Calculated properties

formula  symmetry  system  method  remark  result  measured
CaPdCu2Ga4  R-3m, #166  -  r2SCAN  -  mean atomic volume 17.1 Å³/atom  -
KDyS2(0001)/Bi2O2S(021)  -  -  r2SCAN+rVV10 with HSE06 band edges  4f levels left out  VBM of KDyS2 relative to Bi2O2S 0.77 eV  -
Ti2MnCo9  R3m, #160  -  r2SCAN  -  μ_0M_s 1.22 T; spin polarization of the density of states at the Fermi level -29 %  -
HfZr2TiFe6Al2  P3m1  -  r2SCAN  -  E_f -0.31 eV/atom  -
EuVO4  I41/a  -  r2SCAN  -  in-plane electron effective mass m*ab 14 mₑ; electron effective mass me* along the c direction 16 mₑ  -
MgMnTi(PO4)3  Cc, #9  -  r2SCAN+U  -  effective mass of electrons at an angle of 3° to the normal of the (100) plane 0.96 mₑ; me* at 3° from c 6.3 mₑ; electron effective mass along [010] 8.4 mₑ  -
CoNi2Al4  R-3m  -  r2SCAN  -  compression modulus 156 GPa  -
Ni2(m-dobdc) (C8H2Ni2O6)  -  -  r2SCAN+rVV10  -  shear elastic modulus 7.4 GPa; E-modulus 19.7 GPa; Poisson ratio 0.33; crystal density 1.21 g cm⁻³; bulk modulus B 19.1 GPa; AU 17  -
BaBiCuTe3  P21/m, #11  -  r2SCAN+rVV10 shifted to the HSE06 gap  -  calculated E_onset − Eg 0.63 eV; direct absorption edge (α = 10 μm⁻¹) 2.30 eV; α at 589 nm (direct transitions only) 4.5 per μm; η_max of an ideal 0.5 μm thick solar cell (direct transitions only) 17.9 %  -
La4MgPt  F-43m, #216  -  r2SCAN  -  Vzz(Mg) 0.29 ×10²¹ V/m²; EFG asymmetry (Mg) 0.00; Mg NQCC (absolute value) 1.39 MHz; highest-frequency Mg NQR line 0.417 MHz  -
Ni2Cu2Zn7  Imm2, #44  -  r2SCAN  -  Vzz(Ni) 1.07 ×10²¹ V/m²; EFG asymmetry (Ni) 0.95; Ni NQCC (absolute value) 4.18 MHz; highest-frequency Ni NQR line 2.38 MHz  -
ZrCrSi(100) slab  Pnma, #62  outermost layer Zr, subsurface Cr  r2SCAN  -  work function φ 3.07 eV  -
HfZrCu4Al2  P-6m2  -  r2SCAN  -  product of resistivity and electron mean free path along the least favourable axis 20.2 ×10⁻¹⁶ Ω m²  -
Ba3SiS4O  R3m, #160  -  HSE06  -  E_f -2.07 eV/atom  -
Au(111)–PdS2 monolayer interface  -  -  r2SCAN+rVV10  -  ideal work of separation (unrelaxed) 0.665 J m-2; out-of-plane spacing between the 2D layer and the electrode 2.635 Å; contact work function 5.363 eV; vacuum level shift on adding the 2D layer -0.718 eV  -
CuCl(100)/monoclinic BiVO4(010) interface  -  -  r2SCAN+rVV10  -  W_sep 0.638 J m-2; shortest interfacial contact distance 1.97 Å; interface dipole barrier -0.205 eV  -
In6N4PAs  P3m1  -  PBEsol  -  c44 29.07 GPa; Poisson's ratio (Hill) 0.329; hardness (Vickers, empirical estimate) 5.570 GPa; polycrystalline longitudinal sound velocity 4.792 km s⁻¹; transverse sound velocity vt of the polycrystalline aggregate 2.420 km s⁻¹; θD from the mean sound velocity 304.4 K  -
Sr4PdGa  C2/c  -  r2SCAN  -  mean atomic volume 36.7 Å³/atom  -
Li2ZnMnF6  R-3  -  r2SCAN  -  E_f -2.89 eV/atom  -
zircon erbium vanadate  -  -  r2SCAN  without LO-TO splitting  highest phonon wavenumber at q = 0 (without LO–TO splitting) 924 cm^-1  highest zone-centre phonon 890 cm⁻¹ (Raman)
CaZnGeO4  Cmcm, #63  -  r2SCAN  -  number of 3d electrons per zinc atom in filled states 9.9; DOS-weighted average of E − E_VBM over occupied Zn 3d states -4.38 eV; number of 4s electrons per germanium atom in filled states 0.5; DOS-weighted average of E − E_VBM over occupied Ge 4s states -6.75 eV; number of 4p electrons per germanium atom in filled states 1.0; DOS-weighted average of E − E_VBM over occupied Ge 4p states -3.79 eV  -
Ti2W3C2N3  P3m1, #156  S incorporated on the C sublattice (next to 6 W), substitution level 1/8  PBEsol+DMFT  -  maximum PM-phase persistent d-shell moment 0.163 μB; maximum instantaneous local moment of a d shell 1.490 μB  -
baryte (barium sulphate)  -  vacant O site, 8d site (0.08, 0.03, 0.81), growth conditions most favorable to the defect  r2SCAN with HSE06 band edges  -  defect formation energy at the valence band maximum (q = +2) -3.67 eV; defect formation energy at the valence band maximum (q = 0) 0.66 eV  -
Ag7Ge  Fm-3m, #225  -  r2SCAN  -  Vzz(Ge) 0.00 ×10²¹ V/m²  -